We ran r²SCAN on DyRu₂Ge₂ (I4/mmm) and found that its modulus of elasticity in shear is 66.1 GPa, its elastic modulus (E) is 173 GPa, its transverse contraction ratio is 0.31, its crystallographic density Dx is 9.65 g/cm^3, its bulk modulus of elasticity is 149 GPa and its A^U is 0.18.
We ran r²SCAN on Hf4AuC2As (P-6m2) and found that its average volume per atom is 16 Å^3/atom.
We ran r²SCAN on CoSe₅ (P2/m) and found that its Co 3d projected DOS at the Fermi level (states/eV per Co atom) is 0.64 and its Se 4p projected DOS at the Fermi level (states/eV per Se atom) is 0.45.
We ran r2SCAN with HSE06 band edges on Mg_Ga in CaGa₂S₄ (Fddd) (Wyck. 32h, x/a = 0.09, y/b = 0.3, z/c = 0.25) (remark: further charges may be stable) and found that its number of unpaired spins in charge state 0 is 1 and its number of unpaired spins in charge state -1 is 0.00.
We ran r²SCAN on θ-CuAl₂ (I4/mcm) and found that its B0 is 115 GPa. In the lab, CuAl2 (I4/mcm) shows a bulk modulus of 117 GPa (powder, equation of state fit).
We ran r²SCAN on Cs₂Au₅In₈ (R3̄m) and found that its crystallographic density Dx is 8.19 g/cm^3, its signed distance to the hull of all other phases (positive above) is 31 meV atom⁻¹, its cohesive energy per atom is 2.82 eV atom⁻¹ and its density of states at the Fermi level is 0.29 per eV per atom.
When CeCrOS₂ (C2/m) is calculated with HSE, the calculated minimum direct energy gap is 1.54 eV.
When Cd₂SiO₄ (I4/mmm) is calculated with r²SCAN, the lowest ω_opt(Γ) (< 0 if imaginary) is 101.6 cm⁻¹, the average electronic part of the relative permittivity is 4.396, the static refractive index n(0) averaged over directions is 2.097 and the signed birefringence (nε − nω) is -0.023. Experimentally, Cd2SiO4 (Fddd) has a size of the birefringence of 0.014 (at 589 nm).
We ran r2SCAN+rVV10 on Fr4CrS4 (P42/nmc) and found that its hull distance is 0.0 meV atom⁻¹, its crystallographic density Dx is 5.32 g/cm^3 and its heat of formation with spin-orbit effects included is -1.220 eV atom⁻¹.
We ran OFR2 on LaCoAs (I4₁md) and found that its average volume per atom is 20 Å^3/atom.
When CsHoS₂ (P6₃/mmc) is calculated with HSE (remark: 4f levels left out), the calculated minimum direct energy gap is 3.78 eV.
When C40 CrSi2 (P6222) is calculated with AM05, the calculated band-gap energy is 0.3 eV. Experimentally, it has a band gap of 0.35 eV (C40, single crystal).
When rhombohedral YOCl is calculated with r2SCAN+rVV10, the average on-site IFC (Y) is 233 N/m, the average on-site IFC (O) is 179 N/m and the average on-site IFC (Cl) is 77 N/m.
When ordered Na₁.₅Li₀.₅Se (P4̄m2) is calculated with HSE, the calculated minimum direct energy gap is 3.21 eV, the calculated E_gap with SO coupling is 3.08 eV and the calculated minimum vertical band gap in the presence of SOC is 3.08 eV.
When WPd4 (I4/m) is calculated with GGA-PBEsol, the average volume per atom is 15 Å^3/atom.
When Tl₂Cd₃F₈ (C2/m) is calculated with r2SCAN + SOC, the hole-band spin splitting is 0.00 meV, the spin-splitting parameter α of the valence band is 0.00 eV Å, the energy separation of the spin-split conduction bands is 0.00 meV and the spin-splitting strength α in the conduction band is 0.00 eV Å.